Computed values

We ran r2SCAN+U on BaCrF4 in C2/m and found that its largest atomic moment is 2.92 μB, its magnetisation is 0.00 T and its lead of parallel spins over the best other order is -39 meV per magnetic atom.
When Tl2PbTeBr2 in I4/mmm is calculated with r2SCAN, the density is 6.86 g/cm³, the energy above competing phases is 30 meV/atom and the cohesive energy is 2.77 eV/atom.
We ran r2SCAN on RbNaAu in Pnma and found that its least plasma energy over polarisations is 2.28 eV, its share of sunlight that a flat surface absorbs is 52 %, its plasmonic quality −ε1/ε2 at 633 nm is 0.63, its reflectance at 633 nm is 48 % and its transmittance of daylight through a film 10 nm thick is 71 %.
When threefold-coordinated F adjacent to Sn in polar HfO2 at Δμ(O) = −2 eV is calculated with VASP (PBEsol, Makov-Payne), the depth of the first electron is 1.33 eV, the relaxation energy of the first electron is 1.13 eV, the optical depth of the first electron is 2.46 eV and the binding energy is -0.137 eV.
We ran PBE on VWB4 in P63mc (spin-restricted) and found that its density is 8.76 g/cm³, its cohesive energy is 6.98 eV/atom and its states at Fermi level is 0.35 per eV per atom.
We ran PBE on Li2CuSn in F-43m and found that its density is 5.19 g/cm³, its energy above competing phases is -28 meV/atom, its cohesive energy is 2.81 eV/atom and its states at Fermi level is 0.26 per eV per atom.
When the In2Ga3As5(100) surface in C2 (thickness t = 13.9 Å) is calculated with PBEsol, the surface ionization energy is 4.7 eV.
When Ba2CrO4 in C2/m is calculated with r2SCAN+U (remark: the magnetic order is undecided), the largest atomic moment is 1.50 μB, the magnetisation is 0.00 T and the lead of parallel spins over the best other order is 0.0 meV per magnetic atom.
We ran r2SCAN on LuZrCN in P4/mmm and found that its volume is 13 Å³ per atom.
We ran r2SCAN on NaCrTiO4 in Pmma and found that its density is 3.72 g/cm³, its energy above competing phases is 43 meV/atom and its cohesive energy is 5.65 eV/atom.
When rock-salt RbF in Fm-3m is calculated with rSCAN (remark: doubtful), the hole mass (harmonic mean over directions) is 2.880 m_e.
We ran PET-MAD-S 1.6+D3(BJ) (machine-learned potential) on MgGeN2 in R-3m and found that its bulk modulus is 216 GPa.
We ran r2SCAN+rVV10 on Cs3FeS3 in C2/m and found that its largest atomic moment is 3.52 μB, its magnetisation is 0.00 T and its lead of parallel spins over the best other order is -161 meV per magnetic atom.
We ran r2SCAN on FeGeN2 in Pna21 and found that its density is 5.69 g/cm³, its energy above competing phases is 52 meV/atom and its cohesive energy is 4.63 eV/atom.
When BaCdSbAs in Imm2 is calculated with r2SCAN, the volume is 30 Å³ per atom.
We ran HSE06+D3 on PdCl2 in Immm and found that its calculated band gap is 2.1 eV.
We ran r2SCAN on LuRh6SbAs3 in P-6m2 and found that its formation energy is -0.7 eV per atom.
We ran GLLB-SC on GaAlN2 in R3m (at a pressure of 3 GPa) and found that its mean electron effective mass is 0.25 electron masses.
When CaPb2F6 in I4/mmm is calculated with r2SCAN, the formation energy is -3.1 eV per atom.
When PbTa2O6 in P-31m is calculated with r2SCAN+rVV10, the density is 8.57 g/cm³, the energy above competing phases is 44 meV/atom and the cohesive energy is 6.86 eV/atom.
When LiMnVO4 in Cmcm is calculated with r2SCAN+rVV10, the net magnetic moment is 0.0 μB per atom.
We ran PBEsol on bcc Nb ((001) plane strained biaxially by +1.5%) and found that its resistivity times mean free path, ρλ (in the basal plane) is 3.948 10⁻¹⁶ Ω m², its resistivity times mean free path, ρλ (along c) is 3.759 10⁻¹⁶ Ω m² and its mean in-plane stress, positive in tension is 3.526 GPa.
When Hf2TiNbN4 in I-4m2 is calculated with r2SCAN, the lattice constant a is 4.442 Å, the lattice constant c is 8.860 Å, the density is 10.52 g/cm³ and the mean distance to the nearest neighbour is 2.197 Å.
We ran rSCAN on fluorite-type ScH2 in Fm-3m and found that its calculated band gap is 0.0 eV.
We ran r2SCAN on Cs2MoO2F4 in Cm and found that its formation energy is -2.8 eV per atom.
We ran PW91 on the B1 HfN(001) surface (thickness t = 4.5 Å) and found that its density of states within about 0.2 eV of the Fermi level is 0.470 states/eV per atom.
When Mn5O8 in R-3m (double counting: following, kelvin: 600) is calculated with PBEsol+DMFT at 600 K, paramagnetic, the paramagnet's gap by DMFT is 2.5 eV, the paramagnet's largest lasting local moment along one axis by DMFT is 4.8 μB and the largest instantaneous local moment along one axis by DMFT is 4.81 μB.
We ran r2SCAN on NaReO4 in Cmcm and found that its shear modulus is 13.1 GPa and its Young's modulus is 32 GPa.
When RbPO3 in C2221 is calculated with HSE06, the calculated least direct gap is 7.11 eV.
We ran r2SCAN on shandite-type Co3Sn2S2 and found that its density is 7.36 g/cm³, its cohesive energy is 4.09 eV/atom and its states at Fermi level is 0.25 per eV per atom. In experiments on it, the density is 7.29 g/cm³ (rhombohedral, 123 K, calculated from X-ray cell).
We ran r2SCAN on Y6Ni2In in Immm and found that its volume is 26 Å³ per atom.
When PbMnO(BO3) in Pnma is calculated with r2SCAN+U, the volume is 12 Å³ per atom. As measured, PbMnO(BO3) (Pnma) has a volume of 12.30 Å³/atom (299 K, diffraction).